Rh₃Zn₄ in R3̄
functional: r²SCAN
plasma frequency: 4.34 eV
rms Fermi velocity: 4.98 ×10⁵ m/s
resistivity times mean free path: 15.4 ×10⁻¹⁶ Ω m²
lowest plasma frequency: 4.17 eV
highest plasma frequency: 4.43 eV
resistivity times mean free path along best axis: 14.7 ×10⁻¹⁶ Ω m²

Zr₄AuC₂As in P6̄m2
functional: r²SCAN
plasma frequency: 3.09 eV
rms Fermi velocity: 3.68 ×10⁵ m/s
resistivity times mean free path: 21.0 ×10⁻¹⁶ Ω m²
lowest plasma frequency: 1.45 eV
highest plasma frequency: 3.64 eV
resistivity times mean free path along best axis: 15.0 ×10⁻¹⁶ Ω m²

RhAu₅Zn₈ in I4̄
functional: r²SCAN
plasma frequency: 6.12 eV
rms Fermi velocity: 8.69 ×10⁵ m/s
resistivity times mean free path: 12.2 ×10⁻¹⁶ Ω m²
lowest plasma frequency: 5.92 eV
highest plasma frequency: 6.22 eV
resistivity times mean free path along best axis: 11.8 ×10⁻¹⁶ Ω m²

Ti₆GaGe in P6̄m2
functional: r²SCAN
plasma frequency: 2.42 eV
rms Fermi velocity: 2.54 ×10⁵ m/s
resistivity times mean free path: 23.3 ×10⁻¹⁶ Ω m²
lowest plasma frequency: 2.17 eV
highest plasma frequency: 2.84 eV
resistivity times mean free path along best axis: 16.7 ×10⁻¹⁶ Ω m²

Mg₃RhGa in Pmmn
functional: r²SCAN
plasma frequency: 5.50 eV
rms Fermi velocity: 6.62 ×10⁵ m/s
resistivity times mean free path: 11.6 ×10⁻¹⁶ Ω m²
lowest plasma frequency: 5.09 eV
highest plasma frequency: 6.04 eV
resistivity times mean free path along best axis: 10.1 ×10⁻¹⁶ Ω m²

Mg₃Mo₂Al₁₈ in Fd3̄m
functional: r²SCAN
plasma frequency: 1.85 eV
rms Fermi velocity: 2.79 ×10⁵ m/s
resistivity times mean free path: 43.6 ×10⁻¹⁶ Ω m²

Pd9Ga2Bi in P4/mmm
functional: r²SCAN
plasma frequency: 3.05 eV
rms Fermi velocity: 2.76 ×10⁵ m/s
resistivity times mean free path: 17.1 ×10⁻¹⁶ Ω m²
lowest plasma frequency: 2.97 eV
highest plasma frequency: 3.09 eV
resistivity times mean free path along best axis: 16.3 ×10⁻¹⁶ Ω m²

AgRhIO₆ in P3̄1c
functional: r²SCAN
plasma frequency: 0.92 eV
rms Fermi velocity: 1.29 ×10⁵ m/s
resistivity times mean free path: 82.2 ×10⁻¹⁶ Ω m²
lowest plasma frequency: 0.80 eV
highest plasma frequency: 1.11 eV
resistivity times mean free path along best axis: 58.9 ×10⁻¹⁶ Ω m²

LaYFe₂Si₄ in Pm
functional: r²SCAN
plasma frequency: 2.02 eV
rms Fermi velocity: 2.63 ×10⁵ m/s
resistivity times mean free path: 34.2 ×10⁻¹⁶ Ω m²
lowest plasma frequency: 1.64 eV
highest plasma frequency: 2.38 eV
resistivity times mean free path along best axis: 24.7 ×10⁻¹⁶ Ω m²

AlSnSe₂ in I4/mcm
functional: r2SCAN+rVV10
plasma frequency: 3.61 eV
rms Fermi velocity: 6.66 ×10⁵ m/s
resistivity times mean free path: 29.1 ×10⁻¹⁶ Ω m²
lowest plasma frequency: 2.34 eV
highest plasma frequency: 5.31 eV
resistivity times mean free path along best axis: 17.2 ×10⁻¹⁶ Ω m²

La₁₂Zn₅Sn in Immm
functional: r²SCAN
plasma frequency: 1.65 eV
rms Fermi velocity: 1.83 ×10⁵ m/s
resistivity times mean free path: 35.9 ×10⁻¹⁶ Ω m²
lowest plasma frequency: 1.57 eV
highest plasma frequency: 1.77 eV
resistivity times mean free path along best axis: 31.5 ×10⁻¹⁶ Ω m²

Hf2MoZn in P4/mmm
functional: r²SCAN
plasma frequency: 4.82 eV
rms Fermi velocity: 4.47 ×10⁵ m/s
resistivity times mean free path: 10.0 ×10⁻¹⁶ Ω m²
lowest plasma frequency: 4.06 eV
highest plasma frequency: 5.15 eV
resistivity times mean free path along best axis: 8.77 ×10⁻¹⁶ Ω m²

TiMn₄Pd₁₅ in P4/mmm
functional: r²SCAN
plasma frequency: 3.39 eV
rms Fermi velocity: 3.13 ×10⁵ m/s
resistivity times mean free path: 16.4 ×10⁻¹⁶ Ω m²
lowest plasma frequency: 2.69 eV
highest plasma frequency: 3.69 eV
resistivity times mean free path along best axis: 13.7 ×10⁻¹⁶ Ω m²

CeFe₄B₄ in P4₂/n
functional: r²SCAN
plasma frequency: 1.17 eV
rms Fermi velocity: 0.73 ×10⁵ m/s
resistivity times mean free path: 34.9 ×10⁻¹⁶ Ω m²
lowest plasma frequency: 0.93 eV
highest plasma frequency: 1.55 eV
resistivity times mean free path along best axis: 26.0 ×10⁻¹⁶ Ω m²

Pt6Cu5Si in Immm
functional: r²SCAN
plasma frequency: 5.79 eV
rms Fermi velocity: 6.95 ×10⁵ m/s
resistivity times mean free path: 10.8 ×10⁻¹⁶ Ω m²
lowest plasma frequency: 5.31 eV
highest plasma frequency: 6.41 eV
resistivity times mean free path along best axis: 9.08 ×10⁻¹⁶ Ω m²

MgRh₈ in I4/mmm
functional: r²SCAN
plasma frequency: 4.39 eV
rms Fermi velocity: 2.78 ×10⁵ m/s
resistivity times mean free path: 8.00 ×10⁻¹⁶ Ω m²
lowest plasma frequency: 4.28 eV
highest plasma frequency: 4.61 eV
resistivity times mean free path along best axis: 7.01 ×10⁻¹⁶ Ω m²

In₇Ga in Fm3̄m
functional: r²SCAN
plasma frequency: 9.85 eV
rms Fermi velocity: 14.8 ×10⁵ m/s
resistivity times mean free path: 7.91 ×10⁻¹⁶ Ω m²

hexagonal close-packed platinum
functional: r²SCAN
plasma frequency: 8.27 eV
rms Fermi velocity: 5.20 ×10⁵ m/s
resistivity times mean free path: 4.26 ×10⁻¹⁶ Ω m²
lowest plasma frequency: 7.25 eV
highest plasma frequency: 8.74 eV
resistivity times mean free path along best axis: 3.79 ×10⁻¹⁶ Ω m²
observed: Pt (Fm-3m): plasma energy = 5.15 eV (Drude fit by eye to infrared optical constants)

Y5PtIn4 in P4/mmm
functional: r²SCAN
plasma frequency: 3.83 eV
rms Fermi velocity: 5.15 ×10⁵ m/s
resistivity times mean free path: 18.8 ×10⁻¹⁶ Ω m²
lowest plasma frequency: 3.04 eV
highest plasma frequency: 4.17 eV
resistivity times mean free path along best axis: 16.3 ×10⁻¹⁶ Ω m²

YIrB in P6̄m2
functional: r²SCAN
plasma frequency: 5.63 eV
rms Fermi velocity: 5.17 ×10⁵ m/s
resistivity times mean free path: 8.94 ×10⁻¹⁶ Ω m²
lowest plasma frequency: 4.13 eV
highest plasma frequency: 6.25 eV
resistivity times mean free path along best axis: 7.97 ×10⁻¹⁶ Ω m²

Zr₃In₇ in C2/m
functional: r²SCAN
plasma frequency: 3.65 eV
rms Fermi velocity: 5.06 ×10⁵ m/s
resistivity times mean free path: 20.1 ×10⁻¹⁶ Ω m²
lowest plasma frequency: 3.22 eV
highest plasma frequency: 3.91 eV
resistivity times mean free path along best axis: 16.7 ×10⁻¹⁶ Ω m²

TbCu₂Ge₂ in I4/mmm
functional: r²SCAN
plasma frequency: 4.88 eV
rms Fermi velocity: 8.05 ×10⁵ m/s
resistivity times mean free path: 17.3 ×10⁻¹⁶ Ω m²
lowest plasma frequency: 4.71 eV
highest plasma frequency: 4.97 eV
resistivity times mean free path along best axis: 16.0 ×10⁻¹⁶ Ω m²

K₆TiF₁₂ in R3̄
functional: r²SCAN
plasma frequency: 0.27 eV
rms Fermi velocity: 0.27 ×10⁵ m/s
resistivity times mean free path: 187 ×10⁻¹⁶ Ω m²
lowest plasma frequency: 0.25 eV
highest plasma frequency: 0.28 eV
resistivity times mean free path along best axis: 182 ×10⁻¹⁶ Ω m²

Co₂PtS₄ in Fd3̄m
functional: r²SCAN
plasma frequency: 3.25 eV
rms Fermi velocity: 3.80 ×10⁵ m/s
resistivity times mean free path: 19.2 ×10⁻¹⁶ Ω m²

AuTe₂F in Cm
functional: r2SCAN+rVV10
plasma frequency: 0.96 eV
rms Fermi velocity: 5.17 ×10⁵ m/s
resistivity times mean free path: 280 ×10⁻¹⁶ Ω m²
lowest plasma frequency: 0.63 eV
highest plasma frequency: 1.17 eV
resistivity times mean free path along best axis: 205 ×10⁻¹⁶ Ω m²

MnPd₃Pt in Cmcm
functional: r²SCAN
plasma frequency: 3.81 eV
rms Fermi velocity: 2.91 ×10⁵ m/s
resistivity times mean free path: 12.6 ×10⁻¹⁶ Ω m²
lowest plasma frequency: 3.27 eV
highest plasma frequency: 4.70 eV
resistivity times mean free path along best axis: 8.96 ×10⁻¹⁶ Ω m²

Sr₂Ni₂Cu in Immm
functional: r²SCAN
plasma frequency: 3.46 eV
rms Fermi velocity: 4.92 ×10⁵ m/s
resistivity times mean free path: 20.9 ×10⁻¹⁶ Ω m²
lowest plasma frequency: 2.77 eV
highest plasma frequency: 3.82 eV
resistivity times mean free path along best axis: 17.3 ×10⁻¹⁶ Ω m²

HfTa₄Mo₅ in P4/mmm
functional: r²SCAN
plasma frequency: 6.70 eV
rms Fermi velocity: 5.74 ×10⁵ m/s
resistivity times mean free path: 7.11 ×10⁻¹⁶ Ω m²
lowest plasma frequency: 5.51 eV
highest plasma frequency: 7.22 eV
resistivity times mean free path along best axis: 6.10 ×10⁻¹⁶ Ω m²

Y2CoPt4Ge3 in P-4m2
functional: r²SCAN
plasma frequency: 4.06 eV
rms Fermi velocity: 4.69 ×10⁵ m/s
resistivity times mean free path: 14.7 ×10⁻¹⁶ Ω m²
lowest plasma frequency: 2.90 eV
highest plasma frequency: 4.52 eV
resistivity times mean free path along best axis: 11.6 ×10⁻¹⁶ Ω m²

V₃Pd₂ in I4/mmm
functional: r²SCAN
plasma frequency: 3.37 eV
rms Fermi velocity: 2.82 ×10⁵ m/s
resistivity times mean free path: 14.0 ×10⁻¹⁶ Ω m²
lowest plasma frequency: 2.12 eV
highest plasma frequency: 3.85 eV
resistivity times mean free path along best axis: 10.9 ×10⁻¹⁶ Ω m²

La₃Cu₃In in Cmcm
functional: r²SCAN
plasma frequency: 2.52 eV
rms Fermi velocity: 2.53 ×10⁵ m/s
resistivity times mean free path: 22.1 ×10⁻¹⁶ Ω m²
lowest plasma frequency: 2.32 eV
highest plasma frequency: 2.89 eV
resistivity times mean free path along best axis: 17.1 ×10⁻¹⁶ Ω m²

Zr₅Sn₃Si in P6₃/mcm
functional: r²SCAN
plasma frequency: 2.82 eV
rms Fermi velocity: 3.65 ×10⁵ m/s
resistivity times mean free path: 23.8 ×10⁻¹⁶ Ω m²
lowest plasma frequency: 2.15 eV
highest plasma frequency: 3.82 eV
resistivity times mean free path along best axis: 14.6 ×10⁻¹⁶ Ω m²